compound & symmetry & system & experiment & theory & remark & result \\
\hline
C12H14O4Zn & Cc & - & - & HSE06 & - & theoretical energy gap 6.37 eV \\
orthorhombic Cu₂Ca₂Sr & Cmc2₁, no. 36 & - & - & r2SCAN+rVV10 & - & E_exfol 61.9 meV/Å^2; exfoliation energy per atom 162 meV/atom; monolayer density of states at the Fermi level 0.48 per eV per atom; monolayer work function 3.02 eV; overall nucleus-to-nucleus thickness of the 2D sheet 8.54 Å \\
cubic Al₂IrTi₃N & Fd-3m, no. 227 & - & - & r2SCAN & - & 2p orbital population per N atom (occupied states) 4.1; DOS-weighted average of E − E_F over occupied N 2p states -4.92 eV \\
monoclinic Li₆GdB₃O₉ & P2₁/c, no. 14 & - & volume = 10.13 Å³/atom (diffraction) & r2SCAN & - & V/N 10.0 Å3/atom \\
tetragonal SnCuSeF & P4/nmm, no. 129 & - & - & r2SCAN & - & average Bader charge of Cu 0.37 e; average Bader charge of Sn 1.35 e; average Bader charge of Se -0.90 e; average Bader charge of F -0.83 e \\
Cu2CdGeTeSe3 & Cm & - & - & r2SCAN with spin–orbit coupling & The undoped crystal's own electrons and holes change the coefficient by 10 μV/K or more up to 10¹⁸ per cm³ at 300 K, up to 10¹⁹ at 600 K and up to 10²⁰ at 900 K, and the second set's often at heavier doping and lower temperature too. Those values, of which some even have their sign reversed, hang on the gap, and on giving electrons and holes the same relaxation time. r2SCAN usually makes a gap too narrow. HSE06 gives these bands a gap of 0.72 eV & Seebeck coefficient α at 300 K without doping -158 μV/K; Seebeck coefficient α at 600 K without doping -110 μV/K; Seebeck coefficient α at 900 K without doping -93 μV/K \\
RbCeIn2I6 & R3 & - & - & r2SCAN+U & - & net magnetization 0.10 Bohr magnetons per atom \\
Cd2SnSe4 & I-42m & - & - & PBEsol & - & V/N 28.7 Å3/atom \\
(10-10)-oriented trigonal Mg₂K₂Si₂O₇ surface & P-31m, no. 162 & KMg termination above 2 O, from the bulk band edges & - & HSE06 & - & E_vac − E_VBM 5.30 eV \\
Sc6Mn2Ga & Immm & - & - & r2SCAN & - & ρ × λ (worst axis) 48.4 ×10⁻¹⁶ Ω m²; spin polarization of the current 23 % \\
CaSnF6 & R-3 & at 300 K & - & r2SCAN & - & percentage ratio of third-order to harmonic forces under classical thermal sampling 19; four-phonon scattering as a percentage of all scattering of heat-carrying phonons 39; percentage contribution of tunneling to thermal conductivity 31 \\
tetragonal U₂SrCs₂S₇ & I4/mmm, no. 139 & - & - & r2SCAN+rVV10 & - & ab-plane effective electron mass 4.9 m₀ \\
orthorhombic ZrInCuSeS₂ & Cmcm, no. 63 & hole transport & - & r2SCAN with spin–orbit coupling & The undoped crystal's own electrons and holes change the coefficient by 10 μV/K or more up to 10¹⁸ per cm³ at 600 K and up to 10¹⁹ at 900 K, and the second set's often at heavier doping and lower temperature too. Those values hang on the gap, and on giving electrons and holes the same relaxation time. r2SCAN usually makes a gap too narrow & Seebeck coefficient at 900 K and a carrier concentration of 1e+18 cm⁻³ 1 μV/K; Seebeck coefficient at 900 K and a carrier concentration of 1e+19 cm⁻³ 279 μV/K; Seebeck coefficient at 900 K and a carrier concentration of 1e+20 cm⁻³ 300 μV/K; Seebeck coefficient at 900 K and a carrier concentration of 1e+21 cm⁻³ 122 μV/K \\
trigonal Sn₂CuPd & P-3m1, no. 164 & - & - & r2SCAN & - & mean Bader atomic volume of palladium 19.9 Å^3; mean Bader atomic volume of copper 14.4 Å^3; mean Bader atomic volume of tin 21.5 Å^3 \\
hexagonal ordered TaAs₀.₄P₀.₆ & P-6m2, no. 187 & - & - & PET-OMat-S (machine-learned potential) & - & elastic stiffness c44 188.3 GPa; polycrystalline Poisson's ratio ν (Hill average) 0.236; longitudinal wave velocity of the polycrystalline aggregate 5.472 km s⁻¹; isotropic aggregate V_S 3.215 km s⁻¹; Debye temperature derived from elastic moduli 416.3 K \\
orthorhombic TiIn₂O₅ & Pnma, no. 62 & - & - & r2SCANh & - & net magnetization 0.00 Bohr magnetons per atom \\